Calculated properties

[r2SCAN+U, harmonic, at constant volume] La2MgNiO6 (lanthanum magnesium nickel oxide) (space group No. 12): phonon heat capacity at 298 K in the harmonic approximation (r2SCAN+U) = 193 J/(mol K)
[r2SCAN+U, harmonic, at constant volume] Mg2Ni3O8 (magnesium nickel oxide) (space group No. 12): phonon heat capacity at 298 K in the harmonic approximation (r2SCAN+U) = 222 J/(mol K)
[r2SCAN+U, harmonic, at constant volume] MgBeTe2 (magnesium beryllium telluride) (space group No. 122): phonon heat capacity at 298 K in the harmonic approximation (r2SCAN+U) = 89.2 J/(mol K)
[r2SCAN+U, harmonic, at constant volume] K2Ti4O9 (potassium titanium oxide) (space group No. 15): phonon heat capacity at 298 K in the harmonic approximation (r2SCAN+U) = 284 J/(mol K)
[r2SCAN+U, harmonic, at constant volume] Li2TiO3 (lithium titanium oxide) (space group No. 36): phonon heat capacity at 298 K in the harmonic approximation (r2SCAN+U) = 107.4 J/(mol K); vs experiment: Li2TiO3 (A): heat capacity = 109.65 J/(mol K) (298 K)
[r2SCAN+U, harmonic, at constant volume] BaCuO2 (barium copper oxide) (space group No. 131): phonon heat capacity at 298 K in the harmonic approximation (r2SCAN+U) = 86.8 J/(mol K)
[r2SCAN+U, harmonic, at constant volume] CrO2 (chromium oxide) (space group No. 60): phonon heat capacity at 298 K in the harmonic approximation (r2SCAN+U) = 53.7 J/(mol K)
[r2SCAN+U, harmonic, at constant volume] VBO4 (space group P2/c): phonon heat capacity at 298 K in the harmonic approximation (r2SCAN+U) = 90.6 J/(mol K)
[r2SCAN+U, harmonic, at constant volume] WO2 (tungsten oxide) (space group No. 33): phonon heat capacity at 298 K in the harmonic approximation (r2SCAN+U) = 53.7 J/(mol K); vs experiment: WO2 (P21/c): heat capacity = 56.1 J/(mol K) (298.15 K, evaluated compilation)
[r2SCAN+U, harmonic, at constant volume] AlVO4 (aluminum vanadium oxide) (space group No. 152), element: V: phonon heat capacity at 298 K in the harmonic approximation (r2SCAN+U) = 100.8 J/(mol K)
[r2SCAN+U, harmonic, at constant volume] wakefieldite (YVO4), element: V: phonon heat capacity at 298 K in the harmonic approximation (r2SCAN+U) = 110.4 J/(mol K); vs experiment: heat capacity = 115 J/(mol K) (zircon, 298 K)
[r2SCAN+U, harmonic, at constant volume] Sr2YMn2FeO9 (space group P-3c1): phonon heat capacity at 298 K in the harmonic approximation (r2SCAN+U) = 294 J/(mol K)
[r2SCAN+U, harmonic, at constant volume] W3TeO12 (space group No. 1): phonon heat capacity at 298 K in the harmonic approximation (r2SCAN+U) = 288 J/(mol K)
[r2SCAN+U, harmonic, at constant volume] Bi4Ti3O12 (space group I-43d): phonon heat capacity at 298 K in the harmonic approximation (r2SCAN+U) = 372 J/(mol K)
[harmonic phonons (r2SCAN+U, with PBEsol+U's Born charges)] Mg4WO5 (magnesium tungsten oxide) (space group No. 87): phonon heat capacity at 298 K in the harmonic approximation (r2SCAN+U) = 192 J/(mol K), harmonic volumetric heat capacity at 298 K (r2SCAN+U) = 3.24 MJ/(m³·K)